Calculated properties

compound, space group, case, method, theoretical band gap [eV], measured
Al2RuW, No. 40, on the lattice of WRuIr2, DFT (PBEsol), 0.00, -
Cu2Pd3Mg, No. 164, -, hybrid DFT (HSE06), 0.00, -
TiW4Nb2Ta, No. 166, -, GAM, 0.00, -
C6H24F2N12O10P2, No. 1, -, hybrid DFT (HSE06), 6.30, -
InAuPt2, No. 139, -, hybrid DFT (HSE06), 0.00, -
PuSbO6H2, No. 2, -, DFT (r2SCAN), 0.94, -
InCuAgHf, No. 216, "(110) surface, 13.8 Å film", DFT-LDA, 0.00, -
Fe2SeS3, No. 6, -, DFT (r2SCAN), 1.08, -
CuPd, No. 166, at 9 GPa, hybrid DFT (HSE06), 0.00, "CuPd (Pm-3m) at ambient pressure: band gap 0 eV (metallic, no gap)"
wurtzite-stannite CdCu2SiSe4, -, -, SCAN0, 2.45, -
Ba2Si, No. 189, -, hybrid DFT (HSE06), 0.00, -
K2TlRhF6, Fm-3m, -, hybrid DFT (HSE06), 4.23, -
MgAgAcTe3, No. 11, -, r2SCAN+rVV10, 1.01, -
ScCuCs2Cl6, No. 225, -, r2SCAN+rVV10, 2.08, -
Sc3P2Se, No. 164, -, DFT (r2SCAN), 0.00, -
C18H13N3, No. 2, -, r2SCAN+rVV10, 2.00, -